Computed values

KCaHfSbO6 in F-43m by r²SCAN -> cell volume per atom 13.0 A^3/atom
intermetallic HfZr5Rh4Cu2 in I4mm, +4.5% biaxial strain in the (110) plane by PET-OMat-S (machine-learned potential) -> cell volume per atom 17.8 A^3/atom
Sn3As2Te6 in P-3 by r2SCAN+rVV10 -> cell volume per atom 33.0 A^3/atom
SrCu2TiS4 in I222, at 3 GPa by r²SCAN -> cell volume per atom 19.9 A^3/atom
cubic SrVO3 in Pm-3m by r²SCAN -> cell volume per atom 11.3 A^3/atom; vs lab value: volume = 11.35 Å³/atom (diffraction)
As2 B1 Rb3 in C2/c, at 3 GPa by MS0 -> cell volume per atom 31.1 A^3/atom; vs lab value: As2 B1 Rb3 (C2/c) at ambient pressure: volume = 34.62 Å³/atom (diffraction)
CaF2 in P42/mnm by HSE06 -> cell volume per atom 16.1 A^3/atom; vs lab value: CaF2 (Fm-3m): volume = 13.59 Å³/atom (diffraction)
magnesium boron nitride in P4/mmm by LDA -> cell volume per atom 10.3 A^3/atom; vs lab value: Mg3BN3 (P63/mmc): volume = 12.46 Å³/atom (diffraction)
Re2 S1 Se1 Te2 in R3m by rVV10 -> cell volume per atom 23.0 A^3/atom
Ba3Ru2O8 (barium ruthenium oxide) in R-3m by r²SCAN -> cell volume per atom 16.5 A^3/atom
Hf3AlN in Cmcm, no spin by r²SCAN -> cell volume per atom 16.6 A^3/atom
Cu1 O8 S2 Sn1 in P-1 by r2SCAN+U -> cell volume per atom 11.8 A^3/atom
CuGaSi2O6 in R3 by PBEsol -> cell volume per atom 8.9 A^3/atom
NiCuAl in Imm2 by r²SCAN -> cell volume per atom 11.8 A^3/atom
Cd2 Hg2 S1 Te3 in P1, -2% uniaxial strain along [001] by PBEsol (remark: doubtful: it relaxed to a cell whose proportions differ from the given one's by over 8%) -> cell volume per atom 31.8 A^3/atom
Mo2S5 in Cmcm by r2SCAN+rVV10 -> cell volume per atom 20.8 A^3/atom
ordered Sc0.5Al0.5N in I4_1/amd, at 4 GPa by PET-OMat-S (machine-learned potential) -> cell volume per atom 10.0 A^3/atom
Cu5RuO4 (copper ruthenium oxide) in C2/m by r²SCAN -> cell volume per atom 12.1 A^3/atom
B1 N30 Sc20 Ti20 in Cm, no spin by r²SCAN -> cell volume per atom 11.9 A^3/atom
CoInGa2 in Cmcm by r²SCAN -> cell volume per atom 16.0 A^3/atom
Br6 Hg3 Se2 Zr1 in P2_1/c by r2SCAN+rVV10 -> cell volume per atom 29.7 A^3/atom; vs lab value: volume = 29.88 Å³/atom (diffraction)
Ga4Al2N3P3 in C222 by r²SCAN -> cell volume per atom 15.2 A^3/atom
Rb2AgPdF6 in Fm-3m by r²SCAN -> cell volume per atom 16.3 A^3/atom
Pd1 Si1 Te4 in Cmc2_1 by r2SCAN+rVV10 -> cell volume per atom 28.1 A^3/atom